Values from experiment

[experimental] Sc(FeGe)6 (P6/mmm, Z = 1, 300 K, powder neutron diffraction): volume of the unit cell = 177.6 Å³, or 13.66 Å³ per atom
[experimental] Ti5Sn3 (P63/mcm, Z = 2, X-ray diffraction): volume of the unit cell = 305.7 Å³, or 19.11 Å³ per atom
[experimental] CoS2 (Pa-3, Z = 4, 295 K, diffraction): volume of the unit cell = 169.9 Å³, or 14.16 Å³ per atom
[experimental] NaScB2O5 (P21/c, Z = 4, 293 K, diffraction): volume of the unit cell = 398 Å³, or 11.06 Å³ per atom